First-principles data

At the r²SCAN level, Zn3Ga2 (R-3m) shows a volume of 15.6 Å³/atom.
At the GGA-PBEsol level, LiRuF6 (P312) (ε_biax = -1.2% in the (0001) plane) shows a volume of 11.9 Å³/atom.
At the r²SCAN level, Na2SrBe2F8 (R-3m) shows a volume of 11.4 Å³/atom.
At the r²SCAN level, Mg2AlB6 (R-3m) shows a volume of 9.0 Å³/atom.
At the GGA-PBEsol level, Ca2La2Pd2CuAg (Cm) (0.5 GPa) shows a volume of 24.1 Å³/atom.
At the r²SCAN level, Hf3Fe8Zn (R3m) shows a volume of 14.0 Å³/atom.
According to PET-MAD-S 1.6 (machine-learned potential), Pb3Zn2STe4 (R3m) (at 6 GPa) has a volume of 25.6 Å³/atom.
According to r²SCAN, spinel Sc2MgSe4 has a volume of 24.9 Å³/atom.
At the GFN1-xTB (tight binding) level, ordered Si0.3Ge0.7 (R3m) (ε_biax = +2% in the (0001) plane) shows a volume of 24.2 Å³/atom.
At the r2SCAN+U level, Mn2OF3 (Imma) shows a volume of 11.9 Å³/atom.
At the HSE06 level, InNiSn (F-43m) shows a volume of 19.5 Å³/atom.
According to r2SCAN+rVV10, Nb4AsSe (Pmma) has a volume of 18.2 Å³/atom.
At the r²SCAN level, Fe3AlSi5 (Cmm2) shows a volume of 12.6 Å³/atom.
According to r2SCAN+rVV10, Ba2As (P21/c) has a volume of 42.6 Å³/atom. In experiments on Ba2As (I4/mmm), the volume is 38.07 Å³/atom (diffraction).
According to r²SCAN, Ti2CrSn4 (P-1) has a volume of 21.4 Å³/atom.
According to HSE06+D3, SbAsSe3 (P21/c) has a volume of 25.0 Å³/atom.
According to r²SCAN, YNiZn4 (Pmma) has a volume of 16.2 Å³/atom.
According to r2SCAN+U, Fe3GaO4F4 (Pm) has a volume of 10.9 Å³/atom.
According to r²SCAN, Ba2AgTaO5 (Cmcm) has a volume of 17.3 Å³/atom.
According to r2SCAN+rVV10, CrSCl (Pmmn) has a volume of 19.9 Å³/atom.
According to r²SCAN, MgHfIr2 (Fm-3m) has a volume of 15.9 Å³/atom.
At the GGA-PBEsol level, Cd3HgZn3S7 (R3m) shows a volume of 22.4 Å³/atom.
According to MACE-MPA-0 (machine-learned potential), Li3InAl2Se6 (I-4) has a volume of 24.8 Å³/atom.
At the r2SCAN+rVV10 level, β-U3O8 shows a volume of 15.2 Å³/atom. Experiment gives it a volume of 15.27 Å³/atom (diffraction).